Crystal & Space group & System & experimental value & Functional & Remark & Result \\
\hline
YNiIn5 & P4/mmm, #123 & - & - & DFT (r2SCAN) & - & lightness (L*) 84; a* -2; CIELAB b* 0.00; CIE 1976 a,b chroma 2 \\
ternary skutterudite Rh2Ge3S3 & R-3 & - & - & r2SCAN's bands fitted to HSE06's (with spin-orbit coupling) & - & HSE06+SOC band gap of the bands used 1.13 eV \\
beta-Ga2O3 & C2/m & interstitial Cu & - & r2SCAN with HSE06 band edges & - & unpaired-electron count n_unp at a net charge of +3 2; unpaired-electron count n_unp at a net charge of +2 1; unpaired-electron count n_unp at a net charge of +1 0.00 \\
Nd(HCO2)3 & R3m, #160 & - & - & DFT (r2SCAN) & - & maximum TSM electromechanical coupling k² 4.2 %; maximum effective transverse piezoelectric coefficient e_31,f 0.38 C/m2; energy harvesting figure of merit in the optimum orientation 2.2 GPa \\
graphite (C) & P6_3/mmc, #194 & - & - & r2SCAN+rVV10 & - & avg. on-site spring constant k of C 772 N/m \\
Ba3Sn2O7 & I4/mmm, #139 & Sn-site vacancy & - & hybrid DFT (HSE06) & further charges may be stable & (−3/−1) thermodynamic transition level above the valence band edge 1.70 eV; (−3/−1) thermodynamic transition level below the conduction band edge 1.84 eV; (−4/−3) thermodynamic transition level above the valence band edge 2.16 eV; (−4/−3) thermodynamic transition level below the conduction band edge 1.38 eV \\
KFe2Mo2O10H3 & C2/m, #12 & - & - & r2SCAN+U & - & T_N 8.4 K; magnetic transition temperature (MFA) 25 K; Θ_CW -36 K; magnon energy bandwidth 3.7 meV; max. magnon speed 1.4 km/s \\
CsMnBr3 & P6_3/mmc, #194 & - & volume = 32.76 Å³/atom (diffraction) & DFT (r2SCAN) & not the ground state & cell volume per atom 33.4 Å³ per atom \\